| formula | symmetry | system | theory | result | experimental value |
|---|---|---|---|---|---|
| BiSr₃As | P2₁/c | - | r2SCAN+rVV10 | distance to the next valence band 0.04 eV | - |
| AlZn₂Ni | P2/m | - | DFT (r2SCAN) | density 6.87 g/cm³; energy above competing phases 54 meV/atom; cohesive energy 3.10 eV/atom; states at Fermi level 0.32 per eV per atom | - |
| Hf8C5N3 | R-3m | (01-12) surface, ending in Hf4C2N2 over Hf4C3N and, on the other side, ending in Hf4C3N over Hf4C2N2 | DFT (r2SCAN) | mean surface energy 1.80 J/m²; mean tensile surface stress averaged over directions 3.2 N/m | - |
| Ga₂AsP(100) [zincblende (110)] deposited on CuGaS₂(101) | - | - | r2SCAN+rVV10 with HSE06 band edges | valence offset (film less substrate) 0.42 eV; conduction offset (film less substrate) 0.00 eV | - |
| Fe₂As | P4/nmm | - | DFT-LDA | bulk modulus 196 GPa | bulk modulus = 168.6 GPa (high-pressure synchrotron X-ray diffraction) |
| Rb3YCl6 | R-3 | - | DFT (r2SCAN) | lowest optical phonon at the zone centre (negative if imaginary) 48.72 cm⁻¹ | - |
| Mn₂ScSi₂ | I4/mmm | - | DFT-LDA | density of states within about 0.2 eV of the Fermi level 0.639 states/eV per atom; spin polarisation near the Fermi level 25.15 %; largest spin moment on one atom 1.599 μB | - |
| MnFe3O5 | Cmcm | - | r2SCAN+U | formation energy -1.7 eV per atom | - |